DFT results

[PBEsol+DMFT] RhCu2Se4(001) surface [P2/m], film 5.7 angstroms in thickness: electronic specific-heat coefficient γ = 9.366 mJ/(mol K²)
[r²SCAN+rVV10] Cd4Te2SeS [I-42m]: Cv(50 K) = 92.8 J/(mol K), Cv(100 K) = 149.6 J/(mol K), Cv(200 K) = 184.0 J/(mol K), Cv(298 K) = 192.0 J/(mol K), Cv(600 K) = 197.6 J/(mol K), Cv(1000 K) = 199.2 J/(mol K)
[r2SCAN meta-GGA] ZrPd2Te4 [Cmcm]: formation energy relative to the convex hull = 109 meV per atom, E_coh = 3.84 eV/atom, N(EF) = 0.27 per eV per atom, bare linear specific-heat coefficient γb = 4.41 mJ/(mol K²), mass density = 7.81 g/cm^3, formation energy per atom including spin-orbit coupling = -0.553 eV/atom
[r²SCAN+rVV10] Sc4GeBr6 [Pbam]: formation energy relative to the convex hull = 0.0 meV per atom, E_coh = 4.39 eV/atom, N(EF) = 0.40 per eV per atom, bare linear specific-heat coefficient γb = 10.4 mJ/(mol K²), mass density = 3.86 g/cm^3
[r²SCAN+rVV10] SnAlCuSe4 [I-4]: lattice vibrational entropy at 50 K = 36.4 J/(mol K), lattice vibrational entropy at 100 K = 97.3 J/(mol K), lattice vibrational entropy at 200 K = 189.7 J/(mol K), lattice vibrational entropy at 298 K = 252.7 J/(mol K), lattice vibrational entropy at 600 K = 370.3 J/(mol K), lattice vibrational entropy at 1000 K = 458.5 J/(mol K)
[PBEsol+DMFT] In3Al5Cu4Ru2 [C2]: electronic specific-heat coefficient γ = 11.38 mJ/(mol K²)
[r2SCAN meta-GGA] Rh3Zr2Y [P4/mmm]: formation energy relative to the convex hull = 29 meV per atom, E_coh = 6.15 eV/atom, N(EF) = 0.77 per eV per atom, bare linear specific-heat coefficient γb = 10.92 mJ/(mol K²), mass density = 8.64 g/cm^3
[PBEsol+DMFT] AuRu2Y3 [P4/mmm], -1.5% uniaxial strain parallel to [100]: electronic specific-heat coefficient γ = 7.836 mJ/(mol K²)
[r2SCAN meta-GGA] CaY2Pd2 [P4/mbm]: formation energy relative to the convex hull = 47 meV per atom, E_coh = 4.39 eV/atom, N(EF) = 0.88 per eV per atom, bare linear specific-heat coefficient γb = 10.35 mJ/(mol K²), mass density = 5.87 g/cm^3
[PBEsol+DMFT] CuPtRhTa [F-43m]: electronic specific-heat coefficient γ = 7.880 mJ/(mol K²)
[r2SCAN meta-GGA] AlInCu6 [Pmm2]: formation energy relative to the convex hull = 29 meV per atom, E_coh = 3.76 eV/atom, N(EF) = 0.31 per eV per atom, bare linear specific-heat coefficient γb = 5.76 mJ/(mol K²), mass density = 8.38 g/cm^3
[r2SCAN meta-GGA] VPd2Pt5 [Pbam]: formation energy relative to the convex hull = 33 meV per atom, E_coh = 5.43 eV/atom, N(EF) = 0.96 per eV per atom, bare linear specific-heat coefficient γb = 18.08 mJ/(mol K²), mass density = 17.27 g/cm^3, formation energy per atom including spin-orbit coupling = -0.266 eV/atom
[r²SCAN+rVV10] La3CaSe4 [Cmmm]: formation energy relative to the convex hull = 34 meV per atom, E_coh = 5.47 eV/atom, N(EF) = 0.49 per eV per atom, bare linear specific-heat coefficient γb = 9.28 mJ/(mol K²), mass density = 5.82 g/cm^3
[r²SCAN+rVV10] AgBaAs [P6_3/mmc]: V(300 K) = 27.67 Å3/atom, ρ(300 K) = 6.40 g/cm^3, static bulk modulus B0 = 52 GPa, K(T = 0 K) = 51 GPa, K(T = 300 K) = 49 GPa, Cp at 300 K = 74.4 J/(mol K) [measured: volume 27.32 Å³/atom (diffraction)]
[r2SCAN meta-GGA] Co3NbTi2 [Imma]: formation energy relative to the convex hull = 10 meV per atom, E_coh = 5.30 eV/atom, N(EF) = 0.55 per eV per atom, bare linear specific-heat coefficient γb = 7.74 mJ/(mol K²), mass density = 7.34 g/cm^3
[r2SCAN meta-GGA] In2BaSi3O10 [P2_1/m]: Cv(50 K) = 46 J/(mol K), Cv(100 K) = 117 J/(mol K), Cv(200 K) = 214 J/(mol K), Cv(298 K) = 274 J/(mol K), Cv(600 K) = 352 J/(mol K), Cv(1000 K) = 381 J/(mol K)
[PBEsol+DMFT] TiCoIrPt [P4222]: electronic specific-heat coefficient γ = 50.68 mJ/(mol K²)
[PBEsol+DMFT] NiHf2La [P4/mmm]: electronic specific-heat coefficient γ = 12.452 mJ/(mol K²)
[r2SCAN meta-GGA] Fe6MnB2 [Immm]: formation energy relative to the convex hull = 148 meV per atom, E_coh = 4.88 eV/atom, N(EF) = 0.51 per eV per atom, bare linear specific-heat coefficient γb = 10.80 mJ/(mol K²), mass density = 7.32 g/cm^3
[PBEsol+DMFT] ZrNb3N4 [I4/mmm]: electronic specific-heat coefficient γ = 10.184 mJ/(mol K²)
[PBEsol+DMFT] PdPt2LaSi2 [P-3m1]: electronic specific-heat coefficient γ = 6.780 mJ/(mol K²)
[r2SCAN meta-GGA] B-V2O5: V(300 K) = 10.31 Å3/atom, ρ(300 K) = 4.18 g/cm^3, static bulk modulus B0 = 123 GPa, K(T = 0 K) = 119 GPa, K(T = 300 K) = 115 GPa, Cp at 300 K = 124.6 J/(mol K) [measured: V2O5 (Pmmn): volume 12.91 Å³/atom (diffraction), bulk modulus 50 GPa, heat capacity 31 cal/(mol K) (298 K); V2O5 (orthorhombic, Pmmn): density 3.36 g/cm³]
[r2SCAN meta-GGA] AgNiSb2 [P-3m1]: formation energy relative to the convex hull = 42 meV per atom, E_coh = 3.26 eV/atom, N(EF) = 0.32 per eV per atom, bare linear specific-heat coefficient γb = 3.08 mJ/(mol K²), mass density = 8.27 g/cm^3, formation energy per atom including spin-orbit coupling = -0.100 eV/atom
[r2SCAN meta-GGA] Ga7ScN8 [Cm]: V(300 K) = 11.84 Å3/atom, ρ(300 K) = 5.65 g/cm^3, static bulk modulus B0 = 187 GPa, K(T = 0 K) = 182 GPa, K(T = 300 K) = 182 GPa, Cp at 300 K = 286 J/(mol K)
[r²SCAN+rVV10] AmTe [Fm-3m]: formation energy relative to the convex hull = 0.0 meV per atom, E_coh = 4.27 eV/atom, N(EF) = 0.20 per eV per atom, bare linear specific-heat coefficient γb = 0.96 mJ/(mol K²), mass density = 9.32 g/cm^3, formation energy per atom including spin-orbit coupling = -1.646 eV/atom
[r2SCAN meta-GGA] Ti4Al2CO [P-3m1]: formation energy relative to the convex hull = 55 meV per atom, E_coh = 5.73 eV/atom, N(EF) = 0.41 per eV per atom, bare linear specific-heat coefficient γb = 7.68 mJ/(mol K²), mass density = 4.25 g/cm^3
[r2SCAN meta-GGA] URu2Al10 [Cmcm]: formation energy relative to the convex hull = 0.0 meV per atom, E_coh = 4.65 eV/atom, N(EF) = 0.36 per eV per atom, bare linear specific-heat coefficient γb = 11.0 mJ/(mol K²), mass density = 5.63 g/cm^3, formation energy per atom including spin-orbit coupling = -0.494 eV/atom [measured: Sommerfeld coefficient 22 mJ/(mol K²) (YbFe2Al10 type, single crystal, approximate, specific heat)]
[PBEsol+DMFT] HfMo4SiN2 [P-6m2]: electronic specific-heat coefficient γ = 17.552 mJ/(mol K²)
[r2SCAN meta-GGA] Sc3Ru2PdGa3 [P-62m]: formation energy relative to the convex hull = 58 meV per atom, E_coh = 4.83 eV/atom, N(EF) = 0.64 per eV per atom, bare linear specific-heat coefficient γb = 13.50 mJ/(mol K²), mass density = 7.19 g/cm^3
[PET-MAD, harmonic, at constant volume, on a structure that the potential relaxed and DFT didn't] ZrRhCoTe6 [Cm]: MLIP harmonic CV(298 K) = 216.0 J/(mol K)
[r2SCAN meta-GGA] Co5Cr [C2/m]: formation energy relative to the convex hull = 147 meV per atom, E_coh = 4.37 eV/atom, N(EF) = 0.99 per eV per atom, bare linear specific-heat coefficient γb = 13.92 mJ/(mol K²), mass density = 8.64 g/cm^3
[r2SCAN meta-GGA] Cu5Sn4:Pd (7 Pd_Cu per 15 Cu sites): volume change on formation from the elements = -6.98 %, heat of formation (ΔH_form) = -0.315 eV/atom, E_hull (compound itself excluded from the hull) = 0.0031 eV/atom